Ionization potential
- arsenic: 9.79 eV
- selenium: 9.75 eV